{"compound": "MnAu₄", "space_group": "No. 87", "method": "PBE", "shear modulus [GPa]": 30.5, "Young's modulus [GPa]": 85}
{"compound": "Na₂SnBi", "space_group": "No. 123", "method": "PBEsol", "magnetic moment [μB/atom]": 0.00}
{"compound": "WMoSe₂Te₂", "space_group": "No. 6", "system": "sheet, 1 layer", "method": "PET-OMat-S+D3(BJ) (machine-learned potential)", "cleavage energy [J/m2]": 0.54}
{"compound": "Ba4Se3S", "space_group": "Pm-3m", "method": "PBE+D3(BJ)", "electron effective mass [m_e]": 0.37}
{"compound": "NbMo2TaS8", "space_group": "P-6m2", "system": "at 1 GPa", "method": "LDA", "calculated band gap [eV]": 0.00}
{"compound": "Ti₂CO₂", "space_group": "No. 166", "system": "temperature: 600, doping: 20", "method": "r2SCAN", "conductivity mass with 10²⁰ electrons per cm³ at 600 K [mₑ]": 1.18, "complexity factor with 10²⁰ electrons per cm³ at 600 K": 5.2, "peak power factor with electrons at 600 K for 10 fs along the best axis [μW/(cm K²)]": 89.9, "conductivity mass with 10²⁰ holes per cm³ at 600 K [mₑ]": 0.32, "complexity factor with 10²⁰ holes per cm³ at 600 K": 4.5, "peak power factor with holes at 600 K for 10 fs along the best axis [μW/(cm K²)]": 43.0}
{"compound": "Fe₄ZnB₄", "space_group": "No. 115", "method": "PBEsol, at 300 K with vibrations", "volume at 300 K with vibrations by PBEsol [Å³ per atom]": 8.49}
{"compound": "Ca₄BiBr₅", "space_group": "No. 10", "method": "r²SCAN+rVV10", "density [g/cm³]": 3.95, "cohesive energy [eV/atom]": 3.85}
{"compound": "RbKAs2F12", "space_group": "P-1", "system": "+0.8% biaxial strain in the (001) plane", "method": "PBEsol", "longest distance from As to its first shell of neighbours [Å]": 1.756, "strain normal to the (001) plane [%]": -0.566}
{"compound": "Zr₂Br₃Cl₃", "space_group": "No. 189", "method": "r²SCAN+rVV10", "energy above competing phases [meV/atom]": 6}
{"compound": "GaAs, doped with 10^18.42 cm⁻³ Be, grown at 550 °C with anion share 0.52 and 10^−1 bar of hydrogen, annealed at 550 °C", "method": "VASP (PBEsol with hybrid band edges)", "log10 of the holes per cm³": 18.42, "log10 of the compensating charge per cm³": 13.21, "supersaturation [eV]": -0.343}
{"compound": "AgZnVS₄", "space_group": "No. 82", "method": "r²SCAN+rVV10", "density [g/cm³]": 3.90, "energy above competing phases [meV/atom]": 105, "cohesive energy [eV/atom]": 3.81}
{"compound": "Lu₃Pt₄Al₇", "space_group": "No. 71", "method": "a learned potential, which relaxed it where DFT didn't", "volume, as a learned potential alone relaxes it [Å³ per atom]": 17.60, "formation energy, as a learned potential alone relaxes it [eV per atom]": -0.996, "energy above rivals, as a learned potential alone relaxes it [meV per atom]": 54}
{"compound": "ThMgCo₄", "space_group": "No. 216", "method": "r2SCAN", "largest atomic moment [μB]": 1.39, "magnetisation [T]": 0.57, "size of the spin polarisation at Fermi level [%]": 77, "lead of parallel spins over the best other order [meV per magnetic atom]": 9.7}
{"compound": "lead(IV) fluoride (PbF₄)", "space_group": "No. 2", "method": "PBE", "formation energy [eV/atom]": -1.81, "measured": "PbF4 (I4/mmm): formation enthalpy = -222.3 kcal/mol (single crystal, 298 K)"}
{"compound": "In2GaAlP4", "space_group": "Cm", "method": "PBEsol", "lowest optical phonon at the zone centre (negative if imaginary) [cm⁻¹]": 56.20}
{"compound": "Mg₃Pt₃SnSb₂", "space_group": "No. 44", "method": "r2SCAN", "width of the clear window above the lowest plasmon [eV]": 0.00, "width of the hyperbolic range of photon energy [eV]": 0.00, "chroma C*": 48, "lightness L*": 76, "redness a*": 18, "yellowness b*": 45}
{"compound": "Gd2MoO6", "space_group": "P-1", "method": "PBE", "largest atomic moment [μB]": 6.78, "magnetisation [T]": 0.00, "lead of parallel spins over the best other order [meV per magnetic atom]": -3}
{"compound": "Ba₂Ni₂O₅", "space_group": "No. 38", "method": "r²SCAN+U", "volume [Å³/atom]": 14.7}
{"compound": "Pa3UN6", "space_group": "P2/m", "method": "PBE", "density [g/cm³]": 10.86, "energy above competing phases [meV/atom]": 70, "cohesive energy [eV/atom]": 7.44, "states at Fermi level [per eV per atom]": 0.51}
{"compound": "PbBi₂S₄", "space_group": "No. 166", "method": "r²SCAN+rVV10", "density [g/cm³]": 6.84, "energy above competing phases [meV/atom]": 27, "cohesive energy [eV/atom]": 3.42, "measured": "PbBi2S4 (galenabismuthite, Pnma): density = 7.04 g/cm³ (298 K)"}
{"compound": "rocksalt silver monochloride", "method": "HSE06", "calculated band gap [eV]": 2.44, "measured": "band gap = 3.2 eV (rock-salt, 300 K, indirect)"}
{"compound": "Ca2AgPI2", "space_group": "P63/mmc", "method": "r²SCAN+rVV10", "density [g/cm³]": 4.39, "cohesive energy [eV/atom]": 3.68}
{"compound": "CsAu₂As", "space_group": "No. 129", "method": "r²SCAN+rVV10", "calculated band gap [eV]": 0.58}
{"compound": "silver indium disulfide (AgInS₂)", "space_group": "No. 156", "method": "PBEsol", "calculated band gap [eV]": 0.00, "measured": "AgInS2 (chalcopyrite, I-42d): band gap = 1.9 eV"}
{"compound": "WMoSTe3", "space_group": "P3m1", "system": "-2% biaxial strain in the (0001) plane", "method": "rev-vdW-DF2", "calculated band gap [eV]": 0.47}
{"compound": "Ni₃UO₆", "space_group": "No. 146", "method": "r²SCAN+U", "density [g/cm³]": 7.60, "energy above competing phases [meV/atom]": 44}
{"compound": "Mg2PCl", "space_group": "P-6m2", "method": "LDA", "formation energy [eV/atom]": -0.96}
{"compound": "half-Heusler LiAlGe", "method": "r2SCAN", "volume [Å³/atom]": 17.7, "measured": "volume = 17.81 Å³/atom (293 K, diffraction)"}
{"compound": "Mn3(BO3)4", "space_group": "R32", "method": "PBE", "largest atomic moment [μB]": 2.24, "magnetisation [T]": 0.00, "lead of parallel spins over the best other order [meV per magnetic atom]": -27}
{"compound": "Zr(CN₂)₂", "space_group": "No. 12", "method": "r²SCAN+rVV10", "volume [Å³/atom]": 12.7}
{"compound": "Sr2MgMn3Sb4", "space_group": "C2", "method": "r2SCAN", "volume [Å³/atom]": 28.8}